Computed values

Q: What does r2SCAN meta-GGA give for the Li-Mg-Hg compound LiMgHg₂ in Fm-3m?
A: The magnetic moment is 0.00 Bohr magnetons per atom.

Task: estimate the r²SCAN+D4 result for aluminum tungsten oxide (AlWO₄) in C2/m.
Answer: theoretical Kane parameter E_p for the transition across the lowest direct bandgap 0.00 eV and theoretical blueshift of the optical absorption onset from the electronic band gap 0.11 eV

Task: estimate the r2SCAN meta-GGA result for zincblende copper(I) chloride.
Answer: average volume per atom 19.2 Å³ per atom
In the lab, CuCl (F-43m) shows a volume of 19.90 Å³/atom (diffraction).

Task: estimate the r²SCAN+rVV10 result for MnP-type vanadium arsenide in Pnma (NSP calculation).
Answer: calculated density 6.96 g/cm3, atomisation energy per atom 4.59 eV atom⁻¹ and density of states at the Fermi level 0.407 per eV per atom
When VAs (Pnma) is measured, the density is 6.28 g/cm³.